Calculated properties

When Ga1 Li2 Pt1 (F-43m) is measured, the volume is 13.97 Å³/atom (diffraction).
Task: estimate the PET-OMAD-S (machine-learned potential) result for cubic Ga1 Li2 Pt1 (F-43m, #216).
Answer: average volume per atom 13.4 Å3/atom

When As2 Te3 (C2/m) is measured, the volume is 28.25 Å³/atom (diffraction).
Q: What does HSE06+D3 give for orthorhombic As2 Te3 (Pnma, #62)?
A: The average volume per atom is 27.1 Å3/atom.

Q: What does SevenNet-l3i5 (machine-learned potential) give for tetragonal Ca1 P1 Rh1 (P42/mmc, #131)?
A: The average volume per atom is 23.6 Å3/atom.

Task: estimate the PET-OMAD-S (machine-learned potential) result for TeS (P1) (at 1.5 GPa).
Answer: average volume per atom 24.7 Å3/atom

Task: estimate the GGA-PBEsol result for monoclinic Co1 Fe1 Ge4 Y2 (C2, #5).
Answer: average volume per atom 17.3 Å3/atom

Experiment gives Na1 S1 (R-3m) a volume of 26.23 Å³/atom (diffraction).
Task: estimate the HSE result for triclinic Na1 S1 (P-1, #2).
Answer: average volume per atom 24.9 Å3/atom

Task: estimate the r²SCAN result for trigonal Ag2 Al1 Ga1 O4 (P-3m1, #164).
Answer: average volume per atom 11.5 Å3/atom

Q: What does r²SCAN give for trigonal O1 Sc1 Ti1 (P3m1, #156)?
A: The average volume per atom is 13.7 Å3/atom.